Formula; Symmetry; System; Method; Remark; Result; measured
monoclinic N1 O1 S2 Y3; C2/m; oxygen on the sulfur site (O(S)), site multiplicity 4, Wyckoff letter i, coordinates 0.22, 0, 0.15; r2SCAN with HSE06 band edges; -; "number of unpaired electrons in the +1 charge state 1; number of unpaired electrons in the 0 charge state 0.00"; -
orthorhombic Al3 Pd1; Pnma; -; DFT (r2SCAN); -; average interband ε₂ between 800 and 2500 nm 23; -
tetragonal Cd1 Ni6 Ta1; P4/mmm; -3% biaxial strain parallel to (001), zero out-of-plane strain; SevenNet-l3i5 (machine-learned potential); -; "E_strain 32.25 meV per atom; mean biaxial stress (tension positive) -14.85 GPa"; -
CoPSe; P21/c; electrons; r2SCAN + SOC; The undoped crystal's own electrons and holes change the coefficient by 10 μV/K or more up to 10¹⁸ per cm³ at 300 K, up to 10¹⁹ at 600 K and up to 10²⁰ at 900 K, and the second set's often at heavier doping and lower temperature too. Those values, of which some even have their sign reversed, hang on the gap, and on giving electrons and holes the same relaxation time. r2SCAN usually makes a gap too narrow. HSE06 gives these bands a gap of 0.92 eV; "Seebeck coefficient at 900 K and a carrier concentration of 1e+18 cm⁻³ 90 μV K⁻¹; Seebeck coefficient at 900 K and a carrier concentration of 1e+19 cm⁻³ 53 μV K⁻¹; Seebeck coefficient at 900 K and a carrier concentration of 1e+20 cm⁻³ -226 μV K⁻¹; Seebeck coefficient at 900 K and a carrier concentration of 1e+21 cm⁻³ -180 μV K⁻¹"; -
tetragonal As1 Cl4 F1 Fr2 O1; I4mm; ε_[001] = -2.4%, uniaxial; hybrid DFT (HSE06); doubtful; "lattice parameter a 7.261 Å; unit-cell edge length c 10.50 Å"; -
trigonal Ga1 Sc1 Te1; P-3m1; -; a learned potential, on a structure that the potential relaxed and DFT didn't; -; "equilibrium volume V0 from ML force field relaxation only (no DFT relaxation) 24.83 Å3/atom; energy of formation ΔEf from a machine-learned interatomic potential at the geometry optimized with that potential rather than DFT -0.794 eV atom⁻¹; MLIP energy above competing phases (MLIP-relaxed structure, no DFT relaxation) 225 meV per atom"; -
tetragonal Ce2 O4 Pa1 Se1; P4/mmm; -; hybrid DFT (HSE06); -; calculated Eg 0.76 eV; -
orthorhombic Co1 Mg2; Fddd; -; DFT (r2SCAN); -; "C44 29.7 GPa; C55 21.5 GPa; C66 43.1 GPa"; -
rhombohedral Cr1 Si1 Te3; R-3; -; PBEsol+DMFT; -; calculated Eg 0.61 eV; band gap 0.4 eV (layered rhombohedral R-3, single crystal, 300 K, UV-visible absorption)
tetragonal Ag4 La5 Sn1; P4/mmm; +2.25% shear deformation between [110] and [001]; DFT-PBEsol; -; "mean density of states in a window of roughly ±0.2 eV centred on EF 1.045 states/eV per atom; E_strain 0.972 meV per atom; τ 0.526 GPa"; -
tetragonal Al2 Mn1 Ni1; P4/mmm; -; LAK; doubtful; ΔHf -0.44 eV atom⁻¹; -
beta-Si3N4; P63/m; Si on N's site next to interstitial O; DFT (r2SCAN); Si_N–O_i can rearrange into a lower defect; "metastable charge-state transition level (0/−) referenced to the VBM 1.56 eV; metastable charge-state transition level (−/2−) referenced to the VBM 4.86 eV; metastable charge-state transition level (2−/3−) referenced to the VBM 3.56 eV"; -
monoclinic Ni1 Te8 Ti4; C2/m; -; r2SCAN+rVV10; -; density of states at the Fermi level with spin-orbit coupling 0.40 per eV per atom; -
rhombohedral Al1 Mn1 Ru2; R-3m; -; MS2; -; net spin moment 0.00 μB per atom; -
Sc3HfCu2; P4mm; -; DFT (r2SCAN); -; "⟨V_Bader⟩(Sc) 14.7 Å³; ⟨V_Bader⟩(Hf) 23.4 Å³; ⟨V_Bader⟩(Cu) 23.2 Å³"; -
CaY2ScBi4; P2/m; -; r2SCAN+rVV10; -; "rigidity modulus 24.6 GPa; modulus of elasticity in tension 64.0 GPa; Poisson's ratio ν 0.30; density ρ 7.48 g/cc; B 54.1 GPa; universal anisotropy index A^U 2.7"; -